Simulation summary

r2SCAN with HSE06 band edges gives BeTe(001) contacted by Hf3Rh5 (remark: this method failed its lab check) a Schottky barrier to the conduction band of 2.31 eV and a Schottky barrier to the valence band of 0.09 eV.
r2SCAN meta-GGA predicts that the (012) surface of TiSn4O10 (space group P-1) (ending in 5 O over Ti2Sn3, from the bulk band edges) has a surface ionization potential of 8.05 eV.
HSE06 hybrid DFT predicts that TaHTe2 (space group R3m) has a calculated energy gap of 1.83 eV.
r2SCAN+rVV10 predicts that C5H16NO5P (space group P-1, no. 2) has a B_0 of 16 GPa.
PBEsol on HSE06 bands + SOC predicts that hole carriers in chalcopyrite MgGeAs2 has a transport effective mass along the a axis at 300 K of 0.50 m0 and a conductivity effective mass along the c axis at 300 K of 0.24 m0.
HSE06 hybrid DFT gives Hf_La–Ge_La in hexagonal La2O3 (space group P-3m1, no. 164) a binding energy E_b ((Ge_La-Hf_La)^{••} formed from Ge_La^{•} + Hf_La^{•}, isolated defects minus complex) of 0.33 eV.
revM11 predicts that GaIn3N2As2 (space group Cm, no. 8) has a calculated direct band gap of 4.221 eV.
r2SCAN meta-GGA gives Rb2SnF6 (space group P-3m1) a V_zz at the F nucleus of 10.8 ×10²¹ V/m² and an EFG asymmetry parameter η at the F site of 0.09.
r2SCAN meta-GGA predicts that a (110)-oriented Bi2CaO4 surface (space group P42/mbc, no. 135) has a surface ionization potential of 6.05 eV.
r2SCAN meta-GGA gives CrMnAgS4 (space group Imma, no. 74) (at 300 K) a median mean free path (MFP) of heat-conducting phonons of 60 nm, a median velocity of the phonons responsible for heat conduction of 2.3 km/s and a median phonon lifetime (heat-carrying modes) of 24 ps.
r2SCAN meta-GGA gives AuCuTi2 (space group P4mm, no. 99) a resistivity–mean free path product along the worst axis of 24.1 ×10⁻¹⁶ Ω m².
r2SCAN+rVV10 gives a (01-15)-oriented SnTl2Se2 surface (space group R-3m, no. 166) a surface energy of 0.30 J/m2.
r2SCAN+rVV10 gives ZnSr2O2Br2 (space group I4/mmm, no. 139) an E above hull of 5 meV per atom, a cohesion energy of 4.45 eV atom⁻¹ and a density of 5.25 g/cm3.
r2SCAN meta-GGA gives Be2SrSiO5 (space group P31c, no. 159) a density of 4.07 g/cm3, a signed distance to the hull of all other phases (positive above) of 173 meV per atom and a cohesion energy of 6.11 eV atom⁻¹.
r2SCAN+rVV10 predicts that In2AsP (space group I-42d) (at 300 K) has a median mean free path (MFP) of heat-conducting phonons of 830 nm, a median velocity of the phonons responsible for heat conduction of 2.4 km/s and a median phonon lifetime (heat-carrying modes) of 380 ps.
strained cells' levels (r2SCAN, without spin-orbit coupling) predicts that Ag2CaS2 (space group P-3m1, no. 164) has an electron deformation potential of 2.8 eV.
r2SCAN meta-GGA predicts that ordered Hf0.5Zr0.5O2 (space group P-4m2, no. 115) (at 300 K) has a phonon frequency below which 50% of the heat is carried of 173 cm⁻¹ and a phonon frequency below which 90% of the heat is carried of 491 cm⁻¹.
LDA+SOC gives La2SbSe (space group P4/mmm) a ΔH_f of -1.63 eV atom⁻¹.
r2SCAN meta-GGA gives MgTiNi2Bi2 (space group I-42d) an average phonon frequency of the Mg atoms of 227 cm⁻¹, an average phonon frequency of the Ti atoms of 207 cm⁻¹, an average phonon frequency of the Ni atoms of 185 cm⁻¹ and an average phonon frequency of the Bi atoms of 104 cm⁻¹.
r2SCAN+rVV10 with HSE06 band edges predicts that the point defect Zr_La in AgLaSrSe2S (space group Cmcm, no. 63) (remark: further charges may be stable) has a N_unpaired (q = +1) of 0.00 and a N_unpaired (q = 0) of 1.
r2SCAN+rVV10 gives glassy silicon lanthanum aluminum oxynitride (La/(Si+La+Al) = 0.19, Al/(Si+La+Al) = 0.14, N/(N+O) = 0.6) (remark: a learned potential made the glass; this method failed its lab check; its conductivities tend to be low) a κ_AF(100 K) of 0.378 W/mK, a κ_AF(150 K) of 0.583 W/mK, a κ_AF(200 K) of 0.738 W/mK, a κ_AF(250 K) of 0.853 W/mK, a κ_AF(400 K) of 1.06 W/mK and a κ_AF(500 K) of 1.12 W/mK.
r2SCAN meta-GGA gives a (101)-oriented FeCu3S4 surface (space group I-42m, no. 121) (S-terminated, with Cu, S and Fe beneath) a work function of 6.06 eV.
r2SCAN+rVV10 with HSE06 band edges gives the point defect Cl_S in AsS2 (space group P21, no. 4) (site 2a at 0.32 0.51 0.44) a ZPL position for electron capture by a center of charge 0 of 1.19 eV, a reorganization energy for electron capture by the q = 0 defect of 0.56 eV, an average phonon energy ⟨ħω⟩ for electron trapping at a defect of charge 0 of 28 meV, a Huang–Rhys factor (lower bound) for electron capture in the 0 charge state of 20.1, a classical nonradiative multiphonon (NMP) barrier for electron capture in charge state 0 of 0.18 eV and a photoluminescence peak energy for radiative recombination of a conduction-band electron with the defect in charge state 0 of 0.63 eV.
r2SCAN meta-GGA predicts that Ir5V4Mg (space group P4/mmm, no. 123) has a mean atomic volume of 14.0 Å3/atom.
Stillinger-Weber (force field) gives Zn2Hg2Se3Te (space group C2, no. 5) a maximum zone-centre vibrational frequency of the computational cell of 309.9 cm⁻¹.
HSE06 hybrid DFT gives the point defect Zr_Y in Y2Ba3O6 (space group I4/mmm, no. 139) a (+/0) charge transition level above the VBM of 3.47 eV and a (+/0) charge transition level below the CBM of 0.51 eV.
r2SCAN+rVV10 predicts that Ag5Pd3 (space group Cmmm, no. 65) has a ΔH_f of -0.07 eV atom⁻¹.
r2SCAN meta-GGA gives Fe2CoGe (space group F-43m) (+2% biaxial strain in the (110) plane, other dimensions held) a magnetic moment of 1.54 μB/atom. Experiment gives unstrained Fe2CoGe (F-43m) a saturation moment per atom of 1.25 μB (polycrystal, 5 K, SQUID magnetometry at 5 T).
r2SCAN meta-GGA predicts that HfNi4Ga3 (space group P4/mmm) has a mean atomic volume of 12.9 Å3/atom.
r2SCAN with HSE06 band edges gives the point defect H_i in IrSbS (space group Pbca, no. 61) (in the growth that favours it most) a defect formation energy ΔH_D,q (q = +1, E_F = E_V) of 0.65 eV, a defect formation energy ΔH_D,q (q = 0, E_F = E_V) of 2.59 eV and a defect formation energy ΔH_D,q (q = -1, E_F = E_V) of 4.00 eV.
r2SCAN + SOC predicts that HfGa3Br7 (space group Cm, no. 8) has a bandgap (r2SCAN, SOC included) of 2.48 eV.
r2SCAN meta-GGA gives Ni9In2Ga (space group P4/mmm) a d ln μ/d ln V of the magnetic moment μ of 1.25 and a modulus of hydrostatic compression of 181 GPa.